First-principles data

crystal; symmetry; case; lab value; theory; remark; result
BiTiBO5; C2/c; -; -; r²SCAN; -; "B 2p electron count per atom (filled states) 1.0; occupied B 2p band center relative to the valence band maximum -5.51 eV; O 2p electron count per atom (filled states) 4.9; occupied O 2p band center relative to the valence band maximum -3.34 eV"
HfTaV2Ge2; P4mm; -; -; PET-OMAD-S (machine-learned potential); -; min. optical phonon freq. at Γ (imag. as negative) 86.27 cm-1
CuGaTeS; Cc; electrons as charge carriers; -; HSE06 + spin-orbit coupling; -; "Seebeck coefficient S at room temperature and doping concentration 1e+18 cm⁻³ -254 uV/K; Seebeck coefficient S at room temperature and doping concentration 1e+19 cm⁻³ -95 uV/K; Seebeck coefficient S at room temperature and doping concentration 1e+20 cm⁻³ -49 uV/K"
MgCd3Se2Te2; P3m1; at 8 GPa; -; r²SCAN; -; volume 28 Å³ per atom
Ca3BN3; P4/mmm; -; volume = 14.78 Å³/atom (diffraction); r²SCAN; -; volume 15 Å³ per atom
Rb2Cd(SeO3)2; R-3m; -; -; r²SCAN; -; "electron Fröhlich parameter αe 3.44; binding energy of the electron polaron 130 meV; electron polaron effective mass 1.6 m_e; αh 14.2; average ħω_LO 37 meV"
AuIn2; Fm-3m; -; formation enthalpy = -18 kcal/mol, or -0.26 eV/atom (298.15 K); HSE06, corrected for spin-orbit coupling; -; heat of formation -0.3 eV per atom
Ru3Lu/a-ZrO2 interface; -; -; -; r2SCAN with HSE06 band edges; "a learned potential made the glass; doubtful"; Schottky barrier height for holes 3.883 eV
Sn5S2Se2Te; R3m; -; -; GGA-PBEsol; -; heat of formation -0.4 eV per atom
SiO2; Ibam; electrons; -; r2SCAN + spin-orbit coupling; -; "Seebeck coefficient S at room temperature and doping concentration 1e+18 cm⁻³ -406 uV/K; Seebeck coefficient S at room temperature and doping concentration 1e+19 cm⁻³ -215 uV/K; Seebeck coefficient S at room temperature and doping concentration 1e+20 cm⁻³ -70 uV/K"
Ca2Au4InGe3; P-4m2; -; -; r²SCAN; -; "CIE L* 73; color coordinate a* 7; CIELAB b* -2; chroma (C*ab) 7"
LuRe2; P6_3/mmc; -; -; r²SCAN; -; "C11 340 GPa; C12 182 GPa; C13 162 GPa; C33 358 GPa; C44 55.6 GPa"
Cs2K2ZnSb2; R-3m; -; -; SevenNet-0 (machine-learned potential); -; volume 50 Å³ per atom
Cs2Rb2HgSb2; R-3m; -; -; r2SCAN+rVV10 shifted to the HSE06 gap; -; "ordinary-ray index of refraction at a wavelength of 589 nm 2.67; real part of the refractive index for E ∥ c at 589 nm 4.06"
non-crystalline As39Ge24Se37; -; -; -; r2SCAN+rVV10; a learned potential made the glass; "specific heat capacity in the harmonic approximation at 100 K 0.220 J g⁻¹ K⁻¹; specific heat capacity in the harmonic approximation at 150 K 0.268 J g⁻¹ K⁻¹; specific heat capacity in the harmonic approximation at 200 K 0.291 J g⁻¹ K⁻¹; specific heat capacity in the harmonic approximation at 250 K 0.303 J g⁻¹ K⁻¹; specific heat capacity in the harmonic approximation at room temperature 0.311 J g⁻¹ K⁻¹; specific heat capacity in the harmonic approximation at 400 K 0.318 J g⁻¹ K⁻¹"
inverse spinel nickel manganite; Imma; -; -; r2SCAN+U and HSE06; -; "band center of the strongest IR absorption 411 cm-1; integrated molar absorption coefficient of the strongest IR band 1650 km/mol; infrared intensity sum 4488 km/mol; highest infrared-active longitudinal optical mode frequency 680 cm-1"
SrCaAuSb; F-43m; -; -; rSCAN; -; effective mass of electrons 0.16 m_e
Gd2W4O15; P21/c; -; -; r2SCAN+U; -; calculated energy band gap 4.5 eV
NbPd3/H-terminated diamond(100) interface; -; -; -; r2SCAN with HSE06 band edges; this method failed its lab check; "Schottky barrier height for electrons 4.86 eV; Schottky barrier height for holes 0.43 eV"
Rh5GaAs; P4/mmm; lattice parameters set to Pt5GaAs values; -; r²SCAN; -; average DOS within approximately ±0.2 eV of the Fermi level 1.108 states/eV per atom
β-yttrium trialuminide; -; -; -; r²SCAN; -; "one-dimensional rms displacement of Y atoms at 0 K 0.037 Å; one-dimensional rms displacement of Al atoms at 0 K 0.054 Å"
Ca5B3O9F; Cm; uniaxial strain ε = +0.75% along [010]; unstrained Ca5B3O9F (Cm): volume = 12.59 Å³/atom (diffraction); GGA-PBEsol; -; volume 12 Å³ per atom
strontium peroxide; Cmcm; uniaxial strain ε = +0.75% along [001]; -; G0W0+BSE; -; "lowest direct exciton binding energy 2.518 eV; BSE refractive index at 589 nm 1.655"
Cu3Mn4ThO12; Im-3; -; -; r2SCAN+U; -; "shortest Mn–O distance 1.95 Å; shortest Cu–O distance 1.97 Å; shortest Th–O distance 2.55 Å"